* ZrNi2Zn20 (space group Fd-3m), dilute Al solute: r2SCAN (remark: it replaces Zn; with a chemical potential of -0.14 eV for the replaced atom) heat of solution from its element -0.34 eV
* Al4NP3 (space group Amm2, orthorhombic): PBEsol elastic Debye temperature 565.9 K
* VYS3 (space group Pnma, orthorhombic), at a temperature of 600 K: r2SCAN lattice thermal conductivity (a) 1.8 W/(m K), lattice thermal conductivity (b) 1.5 W/(m K), lattice thermal conductivity (c) 1.4 W/(m K)
* Ga8Zn3Sr3 (space group Immm, orthorhombic): r2SCAN formation energy -0.38 eV/atom
* Al5AuSc6 (space group Cmmm, orthorhombic): r2SCAN states at the Fermi level per eV per atom of its element (Sc 3d) 0.73, states at the Fermi level per eV per atom of its element (Au 5d) 0.25, states at the Fermi level per eV per atom of its element (Al 3p) 0.18
* Rh3Ta2Ca (space group P4/mmm, tetragonal): r2SCAN mean Bader charge (Ca) 1.30 e, mean Bader charge (Ta) 1.39 e, mean Bader charge (Rh) -1.36 e
* HfSSe/MoSe2 bilayer: HSE06 with r²SCAN's spin-orbit shift calculated lower sheet's gap 1.795 eV, calculated upper sheet's gap 1.411 eV
* corundum-type Ga2O3: AMSET without the carriers' screening of phonons (r²SCAN's bands fitted to HSE06's, with spin-orbit coupling) mobility of holes at 600 K by AMSET 2 cm²/(V s), peak power factor with holes at 600 K by AMSET 7.8 μW/(cm K²), Seebeck coefficient with 10¹⁹ holes per cm³ at 600 K by AMSET 567 μV/K, peak figure of merit with holes at 600 K for an assumed lattice 0.40, mobility of holes at 600 K by AMSET along the second-best axis 2 cm²/(V s), rate at which polar phonons scatter holes in the pure crystal at 600 K 335.7 per ps
* ilmenite TiNiO3: r²SCAN+U bulk modulus 201 GPa
* Cd6STe5 (space group P-3m1, trigonal): optB86b-vdW (remark: doubtful: it includes the strain energy of another functional's geometry) formation energy -0.31 eV/atom
* Al4RuSc5 (space group P4/mmm, tetragonal), (110) slab, t_film = 4.7 Å: LDA calculated band gap 0.00 eV
* ZrHfO4 (space group Pc, monoclinic), substitutional tantalum on the hafnium site adjacent to substitutional lanthanum on the hafnium site, modeled as an ordered alloy: HSE06 (remark: some electrons of La_Hf–Ta_Hf(-3) may be the host's own) binding energy (positive if they attract) (La_Hf(-1) + Ta_Hf(-2) → La_Hf–Ta_Hf(-3)) 0.05 eV
* tetragonal CuGaS2(110)/SiC(110) (F-43m) interface: r²SCAN+rVV10 with HSE06 band edges valence offset (film less substrate) 0.49 eV, conduction offset (film less substrate) 0.45 eV
* SnPd5Hf (space group P4/mmm, tetragonal): r2SCAN electrons per atom (filled shells, Sn 5p) 2.7, band centre from the Fermi level (filled shells, Sn 5p) -3.72 eV
* HgPbF4 (space group I4/mcm, tetragonal): r2SCAN formation energy -2.09 eV/atom
* BaCaAs2 (space group P-6m2), at 300 K: r²SCAN+rVV10 lattice thermal conductivity within one 100 nm grain (a) 2.9 W/(m K), lattice thermal conductivity within one 100 nm grain (b) 2.9 W/(m K), lattice thermal conductivity within one 100 nm grain (c) 3.3 W/(m K)
* Zr3I2Br4 (space group P3m1): r²SCAN+rVV10 volume 27.5 Å³/atom
* YInO3 (space group P63cm), N on O's site, site 4b at 1/3 2/3 0.24: HSE06 zero phonon line (hole capture at charge -1) 1.93 eV, relaxation energy (hole capture at charge -1) 1.20 eV, mean phonon energy (hole capture at charge -1) 45 meV, lower bound on the Huang Rhys factor (hole capture at charge -1) 26.9, classical barrier to nonradiative capture (hole capture at charge -1) 0.11 eV, emission peak if radiative (hole capture at charge -1) 0.72 eV
* Ta2Mn4Ba8Sb2O23 (space group I-4m2, tetragonal): r2SCAN formation energy -2.71 eV/atom
* LiTaO2 (space group R3m): r2SCAN volume 9.6 Å³/atom
* MoO2F2 (space group Cmcm, orthorhombic): r²SCAN+rVV10 rms displacement along one axis at 0 K (Mo) 0.035 Å, rms displacement along one axis at 0 K (O) 0.062 Å, rms displacement along one axis at 0 K (F) 0.064 Å
* MnNaBr3 (space group Ama2, orthorhombic): r²SCAN+U+rVV10 volume 31.7 Å³/atom
* Cm3O (space group P6322, hexagonal): r2SCAN (remark: the magnetic order is undecided) largest atomic moment 6.64 μB, magnetisation 0.00 T, size of the spin polarisation at Fermi level 0.00 %, lead of parallel spins over the best other order -23 meV per magnetic atom
* LaAu2Ge2 (space group I4/mmm): r2SCAN lattice constant a 4.465 Å, lattice constant c 10.51 Å [expt.: a = 4.422, c = 10.45 Å (ThCr2Si2-type tetragonal, 300 K, powder XRD)]